Formula  Space group  Method  Result  measured
CsVO2  I-42d  r²SCAN+rVV10  largest site-resolved magnetic moment 1.44 μB; spontaneous magnetization 0.32 T; absolute DOS spin polarization at E$_{F}$ 100 %; magnetic energy difference ΔE = E$_{other}$ − E$_{FM}$ (lowest-energy other order) 10 meV per magnetic atom  -
Na2MnAs  P4/nmm  r2SCAN  largest site-resolved magnetic moment 3.95 μB; spontaneous magnetization 0.00 T; absolute DOS spin polarization at E$_{F}$ 0.0 %; magnetic energy difference ΔE = E$_{other}$ − E$_{FM}$ (lowest-energy other order) -425 meV per magnetic atom  -
rhombohedral TiFeRa$_{2}$O$_{6}$  #166  r2SCAN  largest site-resolved magnetic moment 3.96 μB; spontaneous magnetization 0.00 T; magnetic energy difference ΔE = E$_{other}$ − E$_{FM}$ (lowest-energy other order) -8 meV per magnetic atom  -
monoclinic CrMnCa$_{2}$O$_{6}$  #12  r²SCAN+U  largest site-resolved magnetic moment 2.53 μB; spontaneous magnetization 0.00 T  -
rhombohedral RuLi$_{7}$O$_{6}$  #146  r2SCAN  largest site-resolved magnetic moment 1.59 μB; spontaneous magnetization 0.00 T; magnetic energy difference ΔE = E$_{other}$ − E$_{FM}$ (lowest-energy other order) -14 meV per magnetic atom  -
TiFe6Ge6  P6/mmm  r2SCAN  largest site-resolved magnetic moment 2.51 μB; spontaneous magnetization 0.00 T; absolute DOS spin polarization at E$_{F}$ 0.0 %; magnetic energy difference ΔE = E$_{other}$ − E$_{FM}$ (lowest-energy other order) -31 meV per magnetic atom  ordered moment 1.68 μB (for Fe, 2 K, powder neutron diffraction)
trigonal EuH$_{2}$S$_{2}$  #164  r²SCAN+rVV10  largest site-resolved magnetic moment 6.84 μB; spontaneous magnetization 0.80 T; magnetic energy difference ΔE = E$_{other}$ − E$_{FM}$ (lowest-energy other order) 0.0 meV per magnetic atom  -
rhombohedral PdGeF$_{6}$  #148  r2SCAN  largest site-resolved magnetic moment 1.47 μB; spontaneous magnetization 0.00 T; magnetic energy difference ΔE = E$_{other}$ − E$_{FM}$ (lowest-energy other order) -3 meV per magnetic atom  -